First-principles data

FeB (iron monoboride) [Cmcm]
functional: r²SCAN-L
density of states within about 0.2 eV of the Fermi level: 0.729 states/eV per atom
mean Fermi velocity: 2.914 10⁵ m/s
spin polarisation near the Fermi level: -43.46 %
largest spin moment on one atom: 1.463 μB
experiment: FeB (Pnma): ordered moment = 1.1 μB (for Fe, 4 K, magnetisation)

Y2Rh2In [C2/c]
functional: r²SCAN
shear modulus: 30.7 GPa
Young's modulus: 83.6 GPa
Poisson ratio: 0.36
density: 7.73 g/cm³
hydrostatic bulk modulus: 102 GPa
universal anisotropy index: 0.33

LaAgCdAs2 [P3m1]
functional: GGA-PBEsol
energy of formation: -0.69 eV/atom

Dy3Zn11 [Immm]
functional: r²SCAN
states at the Fermi level per eV per atom of its element (Dy 5d): 1.04
states at the Fermi level per eV per atom of its element (Zn 3d): 0.010